DFT results

## Au2Pb on Si(111)
r2SCAN results
interface energy: 0.54 J/m²

## barium lutetium oxide (BaLu2O4) in Pnma, (1 0 0) surface plane, top layer half a plane of Ba, then O
r2SCAN results
surface energy: 1.01 J/m2

## scandium palladium sulfide (Sc3PdS) in Cmcm
r2SCAN results
plasma frequency: 2.41 eV
rms Fermi velocity: 2.72 ×10⁵ m/s
resistivity times mean free path: 23.9 ×10⁻¹⁶ Ω m²
lowest plasma frequency: 1.54 eV
highest plasma frequency: 3.37 eV
resistivity times mean free path along best axis: 13.1 ×10⁻¹⁶ Ω m²

## tetragonal rutile tin(IV) oxide
Kwant, on bands from HSE06 with spin-orbit coupling results
peak forward tunnelling current: -5.7 log₁₀ of A/cm²
tunnelling resistance at zero bias: 3.97 log₁₀ of Ω cm²
tunnelling current at a reverse bias of 0.3 V: -3 log₁₀ of A/cm²

## D023 MgAg3
r2SCAN results
wavelength (dip in reflectance): 460 nm
reflectance (dip in reflectance): 55 %

## wolframite-type magnesium molybdate in P2/c, V_Mo, at the chemical potential limit most favorable to the defect
r2SCAN with HSE06 band edges results
formation energy with Fermi level at valence band top (charge -3): 15.90 eV
formation energy with Fermi level at valence band top (charge -4): 20.03 eV
formation energy with Fermi level at valence band top (charge -5): 23.93 eV
formation energy with Fermi level at valence band top (charge -6): 27.42 eV

## scandium iridium germanide (Sc6IrGe2) in P-62m
r2SCAN results
magnon bandwidth: 296 meV

## ordered Ge0.125Si0.875 in P-43m
r2SCAN results
mean phonon frequency (Ge): 192 cm-1
mean phonon frequency (Si): 337 cm-1

## KSi2P3 in C2/c
r2SCANh results
energy of formation: -0.45 eV/atom

## Mg6Rh2Pd intermetallic in P-3m1
r2SCAN results
states at the Fermi level: 0.24 per eV per atom

## europium thulium copper sulfide (EuTmCuS3) in Cmcm
r2SCAN results
quadrupole coupling size (Cu): 6.49 MHz
highest NQR line (Cu): 3.54 MHz

## Co2NiAl intermetallic in P4/mmm
mBEEF results
density of states within about 0.2 eV of the Fermi level: 0.468 states/eV per atom
mean Fermi velocity: 3.056 10⁵ m/s
spin polarisation near the Fermi level: -53.98 %
largest spin moment on one atom: 1.597 μB

## Li4TlSbO6 in C2, recoil-free γ-ray resonance absorption by antimony-121
r2SCAN results
isomer shift against InSb (Sb): 7.61 mm/s
quadrupole coupling (Sb): 0.30 mm/s
field gradient Vzz (Sb): -0.70 ×10²¹ V/m²
field gradient's asymmetry (Sb): 0.41

## Pb3Zr2TiO9 in Cm
r2SCAN results
shear modulus: 47.7 GPa
Young's modulus: 127 GPa
Poisson ratio: 0.33
density: 7.86 g/cm³
hydrostatic bulk modulus: 119 GPa
universal anisotropy index: 1.8

## AlMoO4 in Cmmm, at 600 K
r2SCAN+U results
cubic forces at classical thermal displacements percent of harmonic: 19
four phonon percent of heat carrying phonons scattering: 9
tunnelling percent of conductivity: 7

## Ti5BSb3 in P6_3/mcm
r2SCAN results
plasma frequency: 2.17 eV
rms Fermi velocity: 2.93 ×10⁵ m/s
resistivity times mean free path: 31.9 ×10⁻¹⁶ Ω m²
lowest plasma frequency: 2.09 eV
highest plasma frequency: 2.32 eV
resistivity times mean free path along best axis: 27.7 ×10⁻¹⁶ Ω m²

## V2RhPt in P4/mmm
r2SCAN results
states at the Fermi level per eV per atom of its element (V 3d): 1.06
states at the Fermi level per eV per atom of its element (Rh 4d): 0.38
states at the Fermi level per eV per atom of its element (Pt 5d): 0.19

## iron(II) orthosilicate in Pnma
RPBE results
volume: 11.4 Å³/atom
measured: volume 11.01 Å³/atom (diffraction)

## strontium magnesium platinum oxide (Sr2MgPtO6) in R-3
r2SCAN results
absorption of a small sphere in water (400 to 700 nm): 7.8 μm²/μm³
absorption of a small sphere in water (700 to 1350 nm): 18 μm²/μm³

## Ag2CuNiF6 in P21/c
r2SCAN+U results
electrons per atom (filled shells, Ag 4d): 10
band centre from the valence band top (filled shells, Ag 4d): -0.58 eV
electrons per atom (filled shells, Cu 3d): 9.1
band centre from the valence band top (filled shells, Cu 3d): -3.60 eV
electrons per atom (filled shells, Ni 3d): 8.1
band centre from the valence band top (filled shells, Ni 3d): -2.47 eV

## Sc2ZrCo intermetallic in Pnma
r2SCAN results
states at the Fermi level per eV per atom of its element (Sc 3d): 0.80
states at the Fermi level per eV per atom of its element (Zr 4d): 1.19
states at the Fermi level per eV per atom of its element (Co 3d): 0.58

## copper nickel selenide (CuNi3Se4) in P-4m2
r2SCAN results
mean Bader charge (Cu): 0.48 e
mean Bader charge (Ni): 0.45 e
mean Bader charge (Se): -0.46 e

## Tl3Bi2PuTe6 in C2/m
r2SCAN+rVV10 results
distance to the next valence band of its spin: 0.22 eV

## bismuth aluminum selenide (BiAl2Se4) in P4/nnc, Br_Se
HSE06 results
transition level above valence band (+1/-1): 2.26 eV
transition level below conduction band (+1/-1): 0.76 eV

## C5H6O3 in P2_12_12_1
r2SCAN+rVV10 shifted to the HSE06 gap results
refractive index at long wavelengths: 1.60
electronic permittivity: 2.57
refractive index at 589 nm: 1.62
birefringence at long wavelengths: 0.140
birefringence at 589 nm: 0.148
Abbe number: 61

## C4H4BrCu3N6 in P-1
r2SCAN+rVV10 results
distance to the next valence band: 0.05 eV

## PbNi(SeO3)2 in Cmc2_1
r2SCAN+U results
electron density of states mass: 6.6 m_e
effective density of conduction states at 300 K: 4.3e+20 per cm³
distance to the next conduction band of its spin: 0.00 eV
hole mass: 11 m_e
hole density of states mass: 12 m_e
effective density of valence states at 300 K: 1e+21 per cm³

## MgMoN2 in P63/mmc, at 12 GPa
r2SCAN results
volume: 9.3 Å³/atom
measured: MgMoN2 (P63/mmc) at ambient pressure: volume 9.68 Å³/atom (298 K, diffraction)

## ordered CsCd0.5Zn1.5F6 in R-3m
r2SCAN results
field gradient Vzz (Cs): -0.46 ×10²¹ V/m²
field gradient's asymmetry (Cs): 0.00
quadrupole coupling size (Cs): 0.038 MHz
highest NQR line (Cs): 0.008 MHz
field gradient Vzz (Cd): 3.34 ×10²¹ V/m²
field gradient's asymmetry (Cd): 0.00

## copper magnesium gallium selenide (CuMg2GaSe4) in I-42m, Cu_Mg, at the chemical potential limit most favorable to the defect
r2SCAN with HSE06 band edges results
formation energy with Fermi level in mid gap: 0.19 eV

## Ag3NbSeTe3 in R3m
HLE17 results
hole mass (harmonic mean over directions): 0.467 m_e

## Y2Cu3Zn8Al6 intermetallic in R-3m
phonons alone in r2SCAN, at 300 K results
mean free path of electrons at 300 K in r2SCAN: 13.8 nm